When MoZr$_{3}$N$_{4}$ (No. 25) is calculated with PBEsol, the lowest ω$_{opt}$(Γ) (< 0 if imaginary) is 147.5 1/cm, the dimensionless electron–phonon coupling λ$_{el}$-ph is 0.496 and the electron mean free path λ (300 K) is 3.870 nm.
We ran r2SCAN on Ca3FeCu2O6 (C2/m) and found that its lowest ω$_{opt}$(Γ) (< 0 if imaginary) is 114.4 1/cm.
We ran HISS on bismuth niobate (No. 36) and found that its lowest ω$_{opt}$(Γ) (< 0 if imaginary) is -110.6 1/cm.
When Ti3Ir2NiAl3 (P-62m) is calculated with SevenNet-l3i5 (machine-learned potential), the lowest ω$_{opt}$(Γ) (< 0 if imaginary) is 68.50 1/cm.
We ran SevenNet-l3i5 (machine-learned potential) on GaSb$_{3}$As$_{4}$ (No. 164) (in the GaAl$_{3}$As$_{4}$ lattice) and found that its lowest ω$_{opt}$(Γ) (< 0 if imaginary) is 67.82 1/cm.
When Cu$_{2}$SrO$_{2}$ (No. 141) (uniaxial strain ∥ [001]: -1%) is calculated with PBEsol, the lowest ω$_{opt}$(Γ) (< 0 if imaginary) is 53.14 1/cm, the mean phonon thermal conductivity κ$_{ph}$ at a temperature of 300 K is 1.964 W/m-K, the phonon thermal conductivity perpendicular to the c-axis at 300 K is 1.833 W/m-K, the lattice thermal conductivity κ$_{L}$ along c at 300 K is 2.224 W/m-K and the average lattice thermal conductivity of the isotopically pure crystal at 300 K is 1.969 W/m-K.
We ran MACE-MPA-0 (machine-learned potential) on SnPb$_{2}$Mg$_{2}$S$_{5}$ (No. 160) (uniaxial strain ∥ [0001]: +1.2%) and found that its lowest ω$_{opt}$(Γ) (< 0 if imaginary) is 29.16 1/cm.
When Al2BiSbTe4 (P2/m) is calculated with r2SCAN, the lowest ω$_{opt}$(Γ) (< 0 if imaginary) is -41.72 1/cm.
We ran PET-OMat-S (machine-learned potential) on Ti2TaAl9 (Fmmm) and found that its lowest ω$_{opt}$(Γ) (< 0 if imaginary) is 103.6 1/cm.
We ran r2SCAN on Cu$_{4}$ScMg (No. 216) (uniaxial strain ∥ [111]: -1%) and found that its lowest ω$_{opt}$(Γ) (< 0 if imaginary) is 119.2 1/cm.
When Pt2Mo-type Ni$_{2}$V (No. 71) ((010) in-plane biaxial strain of -0.8%) is calculated with r2SCAN, the lowest ω$_{opt}$(Γ) (< 0 if imaginary) is 186.0 1/cm.
When Mg$_{3}$BeSe$_{2}$Te$_{2}$ (No. 25) is calculated with r2SCAN, the lowest ω$_{opt}$(Γ) (< 0 if imaginary) is 43.57 1/cm, the mean high-frequency relative permittivity is 5.053 and the n$_{∞}$ (orientational average) is 2.248.
When Zn$_{2}$AgTi (No. 225) is calculated with PBEsol+SOC, the lowest ω$_{opt}$(Γ) (< 0 if imaginary) is 150.4 1/cm.
We ran PBEsol on AgNaK$_{2}$F$_{6}$ (No. 225) (remark: doubtful: a missing or small moment may come from starting with too little spin, or none) and found that its lowest ω$_{opt}$(Γ) (< 0 if imaginary) is -72.82 1/cm.
When seifertite (silicon dioxide) (No. 60) is calculated with r2SCAN, the lowest ω$_{opt}$(Γ) (< 0 if imaginary) is 356.4 1/cm, the mean high-frequency relative permittivity is 3.316 and the n$_{∞}$ (orientational average) is 1.821. When SiO2 (tridymite) is measured, the refractive index is 1.47 (at 589 nm). When SiO2 (α-quartz, P3121) is measured, the electronic permittivity is 2.4.
We ran PET-MAD-S 1.6+D3(BJ) (machine-learned potential) on KH$_{4}$WNS$_{4}$ (No. 82) and found that its lowest ω$_{opt}$(Γ) (< 0 if imaginary) is 51.19 1/cm.
When Fe$_{2}$RuOsP$_{8}$ (No. 12) (+2% strain along [001], no Poisson relaxation) is calculated with PBEsol, the lowest ω$_{opt}$(Γ) (< 0 if imaginary) is 119.6 1/cm.
We ran PBEsol on PtAu$_{2}$ (No. 71) and found that its lowest ω$_{opt}$(Γ) (< 0 if imaginary) is 86.26 1/cm, its dimensionless electron–phonon coupling λ$_{el}$-ph is 0.118 and its electron mean free path λ (300 K) is 37.70 nm.
We ran PBEsol+D3(BJ) on Li2HgSiSe2Te2 (Fmm2) (+3.6% shear strain between [010] and [100]) and found that its lowest ω$_{opt}$(Γ) (< 0 if imaginary) is 17.36 1/cm.
When gamma-GeSi$_{2}$N$_{4}$ (external pressure of 7.5 GPa) is calculated with r2SCAN, the lowest ω$_{opt}$(Γ) (< 0 if imaginary) is 270.1 1/cm, the mean phonon thermal conductivity κ$_{ph}$ at a temperature of 300 K is 107.9 W/m-K and the average lattice thermal conductivity of the isotopically pure crystal at 300 K is 120.4 W/m-K.
When PbZnP$_{2}$ (No. 122) ((001) in-plane biaxial strain of +1%) is calculated with r2SCAN, the lowest ω$_{opt}$(Γ) (< 0 if imaginary) is 63.80 1/cm.
We ran PBEsol on CoAuP (No. 129) and found that its lowest ω$_{opt}$(Γ) (< 0 if imaginary) is 41.51 1/cm.
We ran PBEsol on Mg$_{2}$CdO$_{3}$ (No. 156) and found that its lowest ω$_{opt}$(Γ) (< 0 if imaginary) is 63.53 1/cm.
When tetragonal PbTiO3 (P4mm) (+3% biaxial strain in the (100) plane) is calculated with r2SCAN, the lowest ω$_{opt}$(Γ) (< 0 if imaginary) is 95.84 1/cm, the mean phonon thermal conductivity κ$_{ph}$ at a temperature of 300 K is 4.636 W/m-K, the phonon thermal conductivity perpendicular to the c-axis at 300 K is 5.428 W/m-K, the lattice thermal conductivity κ$_{L}$ along c at 300 K is 3.053 W/m-K and the average lattice thermal conductivity of the isotopically pure crystal at 300 K is 4.649 W/m-K. In experiments on unstrained PbTiO3 (P4mm), the thermal conductivity is 5.03 W/(m K) (300 K) and the thermal conductivity is 2 W/(m K) (single crystal).
When SnPbTe$_{2}$ (No. 160) (uniaxial strain ∥ [1$\bar{1}$00]: -1.2%) is calculated with HSE06, the lowest ω$_{opt}$(Γ) (< 0 if imaginary) is 41.44 1/cm.
We ran PBEsol on NaAuBaTeSe (P2) (-1.6% uniaxial strain along [010]) and found that its lowest ω$_{opt}$(Γ) (< 0 if imaginary) is 35.67 1/cm, its mean high-frequency relative permittivity is 6.309 and its n$_{∞}$ (orientational average) is 2.512.
We ran PET-OMat-S (machine-learned potential) on NbW2Mo9 (Immm) (-1.5% biaxial strain in the (010) plane) and found that its lowest ω$_{opt}$(Γ) (< 0 if imaginary) is 130.5 1/cm.
We ran LDA on InOsOCl$_{4}$ (No. 12) and found that its lowest ω$_{opt}$(Γ) (< 0 if imaginary) is 53.84 1/cm.
When TlMgRbF$_{4}$ (No. 107) is calculated with PBEsol, the lowest ω$_{opt}$(Γ) (< 0 if imaginary) is 49.68 1/cm, the mean high-frequency relative permittivity is 2.784, the n$_{∞}$ (orientational average) is 1.669 and the birefringence (n$_{e}$ − n$_{o}$) is -0.060.
We ran PET-OMat-S (machine-learned potential) on PbZnCu$_{2}$S$_{4}$ (No. 121) and found that its lowest ω$_{opt}$(Γ) (< 0 if imaginary) is 68.38 1/cm.
We ran PBEsol on OsPbF$_{6}$ (No. 166) and found that its lowest ω$_{opt}$(Γ) (< 0 if imaginary) is -38.78 1/cm.
We ran r2SCAN on zinc(II) oxide (uniaxial strain ∥ [1$\bar{1}$00]: -1%) and found that its lowest ω$_{opt}$(Γ) (< 0 if imaginary) is 90.43 1/cm, its mean phonon thermal conductivity κ$_{ph}$ at a temperature of 300 K is 49.65 W/m-K, its phonon thermal conductivity perpendicular to the c-axis at 300 K is 47.73 W/m-K, its lattice thermal conductivity κ$_{L}$ along c at 300 K is 53.48 W/m-K and its average lattice thermal conductivity of the isotopically pure crystal at 300 K is 55.33 W/m-K. In the lab, unstrained ZnO (P63mc) shows a thermal conductivity of 54 W/(m K) (300 K, handbook value) and a thermal conductivity of 54 W/(m K) (single crystal, along c, 300 K). In the lab, unstrained ZnO (wurtzite, P63mc) shows a thermal conductivity of 60 W/(m K) (in the basal plane).